## C8H12O2S (space group P21)
r²SCAN+rVV10 results
volume: 9 Å³ per atom
experiment: volume 9.14 Å³/atom (150 K, diffraction)

## Bi3FeO7 (space group #4)
r²SCAN+U shifted to the HSE06 gap results
computed onset above band gap: 0.24 eV
onset of direct absorption at 10 per μm: 1.98 eV
direct absorption at 589 nm: 15 per μm
efficiency of an ideal solar cell 0.5 μm thick by direct absorption: 26.1 %

## BaLaMnSnO6 (space group #8)
r²SCAN+U results
energy above hull: 61 meV/atom
density: 6.81 g/cm³
formation energy with spin-orbit coupling: -2.718 eV/atom

## ThRu2 (space group Fd-3m), (331) surface
r²SCAN results
surface energy: 1.8 J/m²

## Rb2Cu2VTe4 (space group C222)
r²SCAN+rVV10 results
mean Bader charge (Rb): 0.79 e
mean Bader charge (Cu): 0.19 e
mean Bader charge (V): 1.16 e
mean Bader charge (Te): -0.78 e

## PbCdTeO6 (space group #163), (0001) surface plane, another termination
r²SCAN+rVV10 results
remark: may be polar
surface energy: 1.4 J/m²

## Ba2Sn3Ge2 (space group #12)
r²SCAN results
mean Bader basin volume (Ba): 29.4 Å³
mean Bader basin volume (Sn): 35.3 Å³
mean Bader basin volume (Ge): 28.2 Å³

## WSi2C3 (space group #44), (010) surface plane, 4.8 Å thick film
SevenNet-0 (machine-learned potential) results
surface energy: 1.8 J/m²

## amorphous HfSiO4, As on O's site
HSE results
remark: this method failed its lab check; a learned potential made the glass
standard deviation over sites of the transition level above valence band (+1/0): 0.58 eV
standard deviation over sites of the transition level above valence band (0/-1): 0.51 eV
standard deviation over sites of the transition level above valence band (+1/-1): 0.30 eV

## ordered SrPtSi0.5Ge2.5 (space group #38)
LAK results
density of states within about 0.4 eV of the Fermi level: 0.305 states/eV per atom

## NiAs-type BaO (space group P63/mmc), (10-10) surface, 16.2 Å film
r²SCAN results
surface electron affinity: 0.5 eV
experiment: BaO (Fm-3m): surface electron affinity 1.3 eV

## ordered Ga1.5Al1.5N2As (space group #156)
TM results
density of states within about 0.4 eV of the Fermi level: 0.116 states/eV per atom